crystal & space group & method & result & measured \\
\hline
CuBiP2Se6 & R-3 & r²SCAN+rVV10 & shear modulus 15.1 GPa; Young's modulus 38.5 GPa; Poisson ratio 0.27; density 5.33 g/cm³; hydrostatic bulk modulus 23.7 GPa; universal anisotropy index 2.7 & - \\
YRuSn2 & Cmcm & r2SCAN meta-GGA & shear modulus 48.7 GPa; Young's modulus 127 GPa; Poisson ratio 0.30; density 8.20 g/cm³; hydrostatic bulk modulus 107 GPa; universal anisotropy index 1.2 & - \\
α-BiBr & C2/m & r²SCAN+rVV10 & shear modulus 9 GPa; Young's modulus 24 GPa & - \\
CH6MnN10 & P21/c & r²SCAN+rVV10 & shear modulus 10.3 GPa; Young's modulus 26.7 GPa; Poisson ratio 0.30; density 1.89 g/cm³; hydrostatic bulk modulus 21.3 GPa; universal anisotropy index 0.70 & - \\
SrCO3 & P-62c & r2SCAN meta-GGA & shear modulus 14 GPa; Young's modulus 38 GPa & SrCO3 (Pnma): shear modulus = 31 GPa (Brillouin scattering) \\
Rh3CrLa2As4 & P-4m2 & r2SCAN meta-GGA & shear modulus 51.2 GPa; Young's modulus 135 GPa; Poisson ratio 0.32; density 8.23 g/cm³; hydrostatic bulk modulus 123 GPa; universal anisotropy index 0.16 & - \\
Pt2Ni3Co & P-1 & r2SCAN meta-GGA & shear modulus 90 GPa; Young's modulus 237 GPa & - \\
RuBaLiF6 & P21/c & r2SCAN meta-GGA & shear modulus 18 GPa; Young's modulus 47 GPa & - \\
AlC4N2H4Br3 & C2/c & r²SCAN+rVV10 & shear modulus 8.6 GPa; Young's modulus 21.9 GPa; Poisson ratio 0.28; density 2.74 g/cm³; hydrostatic bulk modulus 13.7 GPa; universal anisotropy index 5.2 & - \\
HoRhSn & P-62m & r2SCAN meta-GGA & shear modulus 47.3 GPa; Young's modulus 125 GPa; Poisson ratio 0.33; density 10.4 g/cm³; hydrostatic bulk modulus 119 GPa; universal anisotropy index 0.43 & - \\
V4O7 & P-1 & r2SCAN meta-GGA & shear modulus 88 GPa; Young's modulus 233 GPa & - \\
Ca2RhZn6 & P-3m1 & r2SCAN meta-GGA & shear modulus 26 GPa; Young's modulus 68 GPa & - \\
TiV3Sb2(PO4)6 & P1 & r²SCAN+U & shear modulus 45.0 GPa; Young's modulus 114 GPa; Poisson ratio 0.27; density 3.54 g/cm³; hydrostatic bulk modulus 75.1 GPa; universal anisotropy index 0.67 & - \\
La5Y3As8 & R-3m & r²SCAN+rVV10 & shear modulus 48.6 GPa; Young's modulus 120 GPa; Poisson ratio 0.24; density 5.89 g/cm³; hydrostatic bulk modulus 75.8 GPa; universal anisotropy index 0.67 & - \\
GaFe & Pnma & r2SCAN meta-GGA & shear modulus 34 GPa; Young's modulus 94 GPa & - \\
Pd6MgLa & P4/mmm & r2SCAN meta-GGA & shear modulus 37.0 GPa; Young's modulus 101 GPa; Poisson ratio 0.37; density 9.83 g/cm³; hydrostatic bulk modulus 127 GPa; universal anisotropy index 0.78 & - \\